Computed values

[AM05] Cu6NbY2 (space group P6/mmm) (remark: doubtful: it includes the strain energy of another functional's geometry): formation energy from the elements = 0.0 eV atom⁻¹
[r2SCAN+SOC] W6Mo3Cr3C7N5 (space group P1): computed bandgap = 0.0 eV
[r²SCAN] SnGa6In8 (space group R-3): maximum ρλ over the transport axes = 14.3 ×10⁻¹⁶ Ω m²
[r²SCAN] AlNi3Nb2 (space group P6_3/mmc): magnetic moment per atom = 0.4 μB/atom
[GGA-PBEsol] V2GeN (space group P6_3/mmc): mean atomic volume = 11 Å3/atom
[r2SCAN+rVV10 with HSE06 band edges] cubic CdSe (100)/CdZnTe2 (001) [zincblende (100)], lattice match 4 (remark: not checked against measurements): valence-band edge of CdSe above that of CdZnTe2 = -0.73 eV, conduction-band edge of CdSe above that of CdZnTe2 = -0.87 eV
[r²SCAN] FeB-type HfSi (space group Pnma), (100) in-plane biaxial strain of +1.5%: mean atomic volume = 17 Å3/atom [measured: unstrained HfSi (Pnma): volume = 16.97 Å³/atom (diffraction)]
[r²SCAN] MoLa2O6 (space group P2_1/c), Nb_Mo, 1 in every 4 substituted: substitutional energy = -0.3 eV
[HSE] iridarsenite (IrAs2), (001) face, As termination above As and Ir, from the bulk band edges: surface IP = 5.4 eV
[r²SCAN] CuIrRuSi (space group F-43m): Re(ε) at 633 nm = 0.16, imaginary part of the dielectric function at 633 nm = 12
[r2SCAN with HSE06 band edges] LiAsF6 (space group R-3), O_F: donor level (1+/0) above Ev = 1.93 eV, donor level (1+/0) below Ec = 6.44 eV, acceptor level (0/1-) above Ev = 4.96 eV, acceptor level (0/1-) below Ec = 3.41 eV
[r2SCAN + spin-orbit coupling] double perovskite TaGaCa2O6, p-type carriers (remark: The holes are so heavy that they may hop rather than move in bands, which the calculation assumes): thermoelectric power (TEP) at 300 K with doping of 1e+18 per cubic centimetre = 762 μV K⁻¹, thermoelectric power (TEP) at 300 K with doping of 1e+19 per cubic centimetre = 564 μV K⁻¹, thermoelectric power (TEP) at 300 K with doping of 1e+20 per cubic centimetre = 367 μV K⁻¹, thermoelectric power (TEP) at 300 K with doping of 1e+21 per cubic centimetre = 182 μV K⁻¹
[r2SCAN with HSE06 band edges] MgCsH3 (space group R-3m), H_i: donor level (1+/0) above Ev = 2.62 eV, donor level (1+/0) below Ec = 1.06 eV
[r2SCAN+U] Co2GdBaO5 (space group P4/mmm): formation energy from the elements = -2.3 eV atom⁻¹
[r2SCAN+U] BaCoSe2O6 (space group Pnma): u_rms(Se) along a at 298 K = 0.087 Å, square root of the b-axis mean-square displacement of Se at 298 K = 0.084 Å, root-mean-square displacement of selenium along the c axis at 298 K = 0.094 Å, u_rms(O) along a at 298 K = 0.110 Å, square root of the b-axis mean-square displacement of O at 298 K = 0.117 Å, root-mean-square displacement of oxygen along the c axis at 298 K = 0.122 Å
[GGA-PBEsol] InAl2Bi3 (space group Imm2): formation energy from the elements = 0.1 eV atom⁻¹